Simulation summary

Experiment gives LuVO4 (I41/amd) a volume of 12.80 Å³/atom (298 K, diffraction) and a bulk modulus of 147 GPa (powder, high-pressure X-ray diffraction in methanol-ethanol). Experiment gives LuVO4 (zircon type, I41/amd) a density of 6.23 g/cm³. When scheelite-type lutetium orthovanadate (LuVO4) in I41/a is calculated with r²SCAN, the V(300 K) is 11.42 Å3/atom, the ρ(300 K) is 7.03 g/cm3, the static bulk modulus is 165 GPa, the inverse compressibility at 0 K is 161 GPa, the inverse compressibility at 300 K is 159 GPa and the heat capacity Cp at 300 K is 111.6 J/(mol K).
We ran r²SCAN on MnCoGe in P3m1 and found that its V(300 K) is 12.97 Å3/atom, its ρ(300 K) is 7.96 g/cm3, its static bulk modulus is 123 GPa, its inverse compressibility at 0 K is 120 GPa, its inverse compressibility at 300 K is 118 GPa and its heat capacity Cp at 300 K is 71.7 J/(mol K).
When perovskite TiGdO3 is calculated with r2SCAN+U, the V(300 K) is 12.00 Å3/atom, the ρ(300 K) is 7.01 g/cm3, the static bulk modulus is 187 GPa, the inverse compressibility at 0 K is 182 GPa, the inverse compressibility at 300 K is 179 GPa and the heat capacity Cp at 300 K is 101.5 J/(mol K).
In experiments on VLuO3 (Pnma), the heat capacity is 99.6 J/(mol K) (298 K). When VLuO3 in Pnma is calculated with r2SCAN+U, the V(300 K) is 11.06 Å3/atom, the ρ(300 K) is 8.22 g/cm3, the static bulk modulus is 202 GPa, the inverse compressibility at 0 K is 197 GPa, the inverse compressibility at 300 K is 194 GPa and the heat capacity Cp at 300 K is 97.0 J/(mol K).
Experimentally, Mg3V2O8 (Cmce) has a density of 3.473 g/cm³ (orthorhombic, calculated from X-ray cell). When Mg3V2O8 (magnesium orthovanadate) in Cmce is calculated with r²SCAN, the V(300 K) is 11.14 Å3/atom, the ρ(300 K) is 3.47 g/cm3, the static bulk modulus is 120 GPa, the inverse compressibility at 0 K is 117 GPa, the inverse compressibility at 300 K is 115 GPa and the heat capacity Cp at 300 K is 235 J/(mol K).
We ran r²SCAN on La3YO6 in R-3 and found that its V(300 K) is 17.67 Å3/atom, its ρ(300 K) is 5.65 g/cm3, its static bulk modulus is 124 GPa, its inverse compressibility at 0 K is 122 GPa, its inverse compressibility at 300 K is 120 GPa and its heat capacity Cp at 300 K is 215 J/(mol K).
We ran r²SCAN on MgHf2O5 in Cmcm and found that its V(300 K) is 13.36 Å3/atom, its ρ(300 K) is 7.17 g/cm3, its static bulk modulus is 159 GPa, its inverse compressibility at 0 K is 156 GPa, its inverse compressibility at 300 K is 155 GPa and its heat capacity Cp at 300 K is 153.6 J/(mol K).
When ordered W0.25Mo0.75Se2 in P-6m2 is calculated with r2SCAN+rVV10, the V(300 K) is 20.82 Å3/atom, the ρ(300 K) is 7.33 g/cm3, the static bulk modulus is 38 GPa, the inverse compressibility at 0 K is 38 GPa, the inverse compressibility at 300 K is 36 GPa and the heat capacity Cp at 300 K is 69.0 J/(mol K).
When YPtP in P-6m2 is calculated with r²SCAN, the V(300 K) is 19.21 Å3/atom, the ρ(300 K) is 9.08 g/cm3, the static bulk modulus is 130 GPa, the inverse compressibility at 0 K is 128 GPa, the inverse compressibility at 300 K is 126 GPa and the heat capacity Cp at 300 K is 71.7 J/(mol K).
In the lab, AgInO2 (R-3m) shows a volume of 14.63 Å³/atom (diffraction). When delafossite AgInO2 in R-3m is calculated with r²SCAN, the V(300 K) is 14.89 Å3/atom, the ρ(300 K) is 7.10 g/cm3, the static bulk modulus is 122 GPa, the inverse compressibility at 0 K is 120 GPa, the inverse compressibility at 300 K is 118 GPa and the heat capacity Cp at 300 K is 82.8 J/(mol K).
When Co21W2B6 (Fm-3m) is measured, the volume is 9.97 Å³/atom (diffraction). When Co21W2B6 in Fm-3m is calculated with r²SCAN, the V(300 K) is 9.81 Å3/atom, the ρ(300 K) is 9.75 g/cm3, the static bulk modulus is 262 GPa, the inverse compressibility at 0 K is 256 GPa, the inverse compressibility at 300 K is 252 GPa and the heat capacity Cp at 300 K is 629 J/(mol K).
We ran r2SCAN+rVV10 on ordered In0.25Al0.75Sb in P-43m and found that its V(300 K) is 30.61 Å3/atom, its ρ(300 K) is 4.63 g/cm3, its static bulk modulus is 54 GPa, its inverse compressibility at 0 K is 54 GPa, its inverse compressibility at 300 K is 53 GPa and its heat capacity Cp at 300 K is 46.4 J/(mol K).
We ran r²SCAN on ordered Mg0.5Zn0.5S in P-4m2 and found that its V(300 K) is 21.27 Å3/atom, its ρ(300 K) is 3.00 g/cm3, its static bulk modulus is 68 GPa, its inverse compressibility at 0 K is 67 GPa, its inverse compressibility at 300 K is 66 GPa and its heat capacity Cp at 300 K is 44.6 J/(mol K).
When ordered Ge0.75Si0.25O2 in P3221 is calculated with r²SCAN, the V(300 K) is 13.48 Å3/atom, the ρ(300 K) is 3.84 g/cm3, the static bulk modulus is 42 GPa, the inverse compressibility at 0 K is 41 GPa, the inverse compressibility at 300 K is 40 GPa and the heat capacity Cp at 300 K is 50.4 J/(mol K).
When In2PdSr in Cmcm is calculated with r²SCAN, the V(300 K) is 25.14 Å3/atom, the ρ(300 K) is 7.00 g/cm3, the static bulk modulus is 48 GPa, the inverse compressibility at 0 K is 47 GPa, the inverse compressibility at 300 K is 44 GPa and the heat capacity Cp at 300 K is 101.2 J/(mol K).
As measured, Zn2SnO4 (inverse cubic spinel, Fd-3m) has a bulk modulus of 150 GPa (300 K, high-pressure synchrotron powder XRD). As measured, Zn2SnO4 (spinel, Fd-3m) has a density of 6.393 g/cm³ (X-ray density). We ran r²SCAN on inverse spinel Zn2SnO4 in Imma and found that its V(300 K) is 11.71 Å3/atom, its ρ(300 K) is 6.35 g/cm3, its static bulk modulus is 162 GPa, its inverse compressibility at 0 K is 158 GPa, its inverse compressibility at 300 K is 156 GPa and its heat capacity Cp at 300 K is 139.3 J/(mol K).
We ran r²SCAN on ordered Ga1.5Al0.5O3 in R-3 and found that its V(300 K) is 9.46 Å3/atom, its ρ(300 K) is 5.83 g/cm3, its static bulk modulus is 239 GPa, its inverse compressibility at 0 K is 232 GPa, its inverse compressibility at 300 K is 230 GPa and its heat capacity Cp at 300 K is 90.5 J/(mol K).
When ordered Hg0.25Cd0.75Te in P-43m is calculated with r2SCAN+rVV10, the V(300 K) is 34.79 Å3/atom, the ρ(300 K) is 6.25 g/cm3, the static bulk modulus is 43 GPa, the inverse compressibility at 0 K is 42 GPa, the inverse compressibility at 300 K is 42 GPa and the heat capacity Cp at 300 K is 48.8 J/(mol K).
Experiment gives ZnTiO3 (R-3) a density of 5.16 g/cm³. When LiNbO3-type zinc metatitanate (ZnTiO3) in R3c is calculated with r²SCAN, the V(300 K) is 10.37 Å3/atom, the ρ(300 K) is 5.17 g/cm3, the static bulk modulus is 192 GPa, the inverse compressibility at 0 K is 186 GPa, the inverse compressibility at 300 K is 182 GPa and the heat capacity Cp at 300 K is 98.0 J/(mol K).
Experiment gives HfB2 (P6/mmm) a volume of 9.90 Å³/atom (diffraction), a density of 11.2 g/cm³ (AlB2 type, X-ray density), a bulk modulus of 210 GPa (298 K, derived from measured Young's and shear moduli; common value for TiB2, ZrB2 and HfB2) and a heat capacity of 49.45 J/(mol K) (AlB2 type). We ran r²SCAN on hexagonal hafnium diboride (HfB2) and found that its V(300 K) is 9.98 Å3/atom, its ρ(300 K) is 11.10 g/cm3, its static bulk modulus is 255 GPa, its inverse compressibility at 0 K is 249 GPa, its inverse compressibility at 300 K is 247 GPa and its heat capacity Cp at 300 K is 48.9 J/(mol K).
As measured, InBi (P4/nmm) has a volume of 29.88 Å³/atom (diffraction). We ran r2SCAN+rVV10 on InBi in P4/nmm and found that its V(300 K) is 30.85 Å3/atom, its ρ(300 K) is 8.72 g/cm3, its static bulk modulus is 33 GPa, its inverse compressibility at 0 K is 33 GPa, its inverse compressibility at 300 K is 31 GPa and its heat capacity Cp at 300 K is 50.2 J/(mol K).
Experimentally, BaHf(BO3)2 (R3c) has a volume of 13.00 Å³/atom (295 K, diffraction). We ran r²SCAN on BaHf(BO3)2 in R-3c and found that its V(300 K) is 13.13 Å3/atom, its ρ(300 K) is 5.48 g/cm3, its static bulk modulus is 88 GPa, its inverse compressibility at 0 K is 85 GPa, its inverse compressibility at 300 K is 84 GPa and its heat capacity Cp at 300 K is 165 J/(mol K).
We ran r²SCAN on monoclinic MoGd2O6 and found that its V(300 K) is 13.38 Å3/atom, its ρ(300 K) is 6.98 g/cm3, its static bulk modulus is 118 GPa, its inverse compressibility at 0 K is 114 GPa, its inverse compressibility at 300 K is 110 GPa and its heat capacity Cp at 300 K is 176.4 J/(mol K).
As measured, CaSnO3 (R-3) has a volume of 13.29 Å³/atom (diffraction). As measured, CaSnO3 (GdFeO3-type perovskite, Pnma) has a bulk modulus of 163 GPa (isothermal, from high-pressure compression). As measured, CaSnO3 (perovskite type, Pnma) has a density of 5.572 g/cm³ (X-ray cell volume). When CaSnO3 in R-3 is calculated with r²SCAN, the V(300 K) is 13.51 Å3/atom, the ρ(300 K) is 5.08 g/cm3, the static bulk modulus is 134 GPa, the inverse compressibility at 0 K is 131 GPa, the inverse compressibility at 300 K is 129 GPa and the heat capacity Cp at 300 K is 98.5 J/(mol K).